Simulation summary

At the r2SCAN level, cubic BiPa4Te3 [Im-3m, no. 229] (NM calculation) shows a volume of 26.3 Å³ per atom.
According to PET-OMAD-S (machine-learned potential), tetragonal Na2PtH4 [I4/mmm, no. 139] ((001) biaxial strain, ε = +2%) has a volume of 13.1 Å³ per atom. In experiments on unstrained Na2PtH4 (I4/mmm), the volume is 13.49 Å³/atom (diffraction).
According to r2SCAN+rVV10, GeCl2 [Pnma] has a volume of 28.6 Å³ per atom.
According to r2SCAN, rock-salt yttrium monoselenide has a volume of 23.9 Å³ per atom. In experiments on it, the volume is 23.76 Å³/atom (diffraction).
According to PBE, B2 PdCu [Pm-3m] (+1.2% biaxial strain in the (001) plane) has a volume of 13.8 Å³ per atom. Experimentally, unstrained PdCu (Pm-3m) has a volume of 13.34 Å³/atom (diffraction).
According to PBE, orthorhombic Na4SnSb3 [Pmm2, no. 25] has a volume of 27.3 Å³ per atom.
According to rev-vdW-DF2, orthorhombic TiSF [Pmmn, no. 59] has a volume of 16.1 Å³ per atom.
According to r2SCAN, B2 TiRu [Pm-3m, no. 221] has a volume of 14.4 Å³ per atom. Measurements on it find a volume of 14.42 Å³/atom (diffraction).
At the r2SCAN level, fluorite-type LaH2 [Fm-3m] (-1% biaxial strain in the (001) plane) shows a volume of 15.0 Å³ per atom. Experiment gives unstrained LaH2 (Fm-3m) a volume of 15.09 Å³/atom (diffraction).
At the PET-OMat-S (machine-learned potential) level, rock-salt BaS [Fm-3m] shows a volume of 33.7 Å³ per atom. In the lab, it shows a volume of 32.58 Å³/atom (diffraction).
According to r2SCAN+rVV10, orthorhombic SiAsO3F [Pnma, no. 62] has a volume of 13.9 Å³ per atom.
According to MACE-MPA-0 (machine-learned potential), cubic TaWMoRu [F-43m, no. 216] has a volume of 15.9 Å³ per atom.
At the LDA level, scheelite-type barium tungstate [I41/a, no. 88] shows a volume of 15.8 Å³ per atom.
At the PBEsol level, monoclinic Ni4Si3Ge [Pm, no. 6] ((010) biaxial strain, ε = -2.4%) shows a volume of 11.9 Å³ per atom.
At the PBE level, tetragonal Pt2HgZn [P4/mmm, no. 123] shows a volume of 16.3 Å³ per atom.
According to r2SCANh, orthorhombic Ca2Mg2TiSiO8 [Pmn21, no. 31] has a volume of 12.6 Å³ per atom.